DFT results

crystal, symmetry, case, method, remark, result, expt.
Cu5 Pd1, Amm2, -, DFT-r2SCAN, -, CIELAB lightness 84; a* (CIELAB colour) 2; colour coordinate b* 4; metric chroma C*ab 5, -
As2 Ba3 Sb4 Sr3, P-62m, -, r2SCAN+rVV10 shifted to the HSE06 gap, -, static index of refraction (electronic only) 3.08; ion-clamped dielectric constant 9.47; long-wavelength birefringence 1.268; birefringence at a wavelength of 589 nm 0.668; direct absorption onset at α = 1 μm⁻¹ 1.41 eV; calculated energy difference ΔE (absorption onset minus band gap) 0.89 eV, -
In2 N1 Sb1, R3m, -, r2SCAN+SOC, doubtful, average DOS within approximately ±0.2 eV of the Fermi level 0.318 states/eV per atom; average Fermi velocity 4.124 10⁵ m/s, -
O7 Ru1 Y3, Amm2, -, DFT-r2SCAN, -, "RMS atomic displacement (O, a axis, 298 K) 0.076 Å; b-axis RMS displacement of O at 298 K 0.093 Å; r.m.s. amplitude of thermal vibration of O along the c-axis at T = 298 K 0.112 Å", -
Ag1 Ce1 Sn1, P63mc, -, DFT-r2SCAN, -, average QTAIM atomic volume of Ce 22.9 Å³; average QTAIM atomic volume of Ag 24.4 Å³; average QTAIM atomic volume of Sn 30.4 Å³, -
Bi2 Ca1 Sr2, P-3m1, -, r2SCAN + spin-orbit coupling, "The undoped crystal's own electrons and holes change the coefficient by 10 μV/K or more up to 10¹⁸ per cm³ at 600 K and up to 10¹⁹ at 900 K, and the second set's often at heavier doping and lower temperature too. Those values hang on the gap, and on giving electrons and holes the same relaxation time. r2SCAN usually makes a gap too narrow. HSE06 gives these bands a gap of 0.32 eV", undoped thermopower S at 300 K with relaxation time inversely proportional to the DOS -611 μV/K; undoped thermopower S at 600 K with relaxation time inversely proportional to the DOS -303 μV/K; undoped thermopower S at 900 K with relaxation time inversely proportional to the DOS -184 μV/K, -
SnGeO4, Pmma, 2 + 2 superlattice, GW (G₀W₀@PBE), -, calculated Eg 3.05 eV, -
hexagonal GaN(11-20) with a tetragonal ZnGa2Se4(100) overlayer, -, -, r2SCAN+rVV10, -, work of separation 0.406 J/m^2; closest atomic contact across the interface 2.56 Å; interfacial dipole energy -0.819 eV, -
Ge1 Ir1, Pnma, -, DFT-PBEsol, -, enthalpy of formation -0.33 eV per atom, formation enthalpy -66.21 kJ/mol (direct synthesis calorimetry)
non-crystalline GeO2-TiO2 (molar ratio 51:49), -, -, r2SCAN+rVV10, a learned potential made the glass, ion-clamped dielectric constant 3.79; εs 12.0, -
Ga1 Mg1 Pt2, Fm-3m, -, r2SCAN+SOC, -, calculated Eg 0.00 eV, -
(110)-oriented half-Heusler CuCdSb surface, -, -, DFT-r2SCAN, -, WF 4.46 eV, -
Hf1 Pt1 S3 Te1, P3m1, -, DFT-HSE06, -, photon energy at which the absorption coefficient reaches 10 μm⁻¹ 1.749 eV; power reflection coefficient at 589 nm 40.92 %; n(589 nm) 3.865; extinction coefficient k at 589 nm 1.581; n(193 nm) 2.583; extinction coefficient k at 193 nm 1.863, -
Si6 Sr1 Y2, P6/mmm, -, DFT-r2SCAN, -, spectral width of the indefinite-permittivity range 0.00 eV; mean interband ε″ (800–2500 nm) 49, -
Ba1 O6 Pb2 Te1, P21/c, -, DFT-r2SCAN, -, average Bader charge of Ba 1.62 e; average Bader charge of Pb 1.35 e; average Bader charge of Te 3.39 e; average Bader charge of O -1.28 e, -
P6/mmm YB2(10-11) on P21212 As2SO6(001), -, -, r2SCAN+rVV10, this method failed a lab check: work of separation, work of separation 1.52 J/m^2, -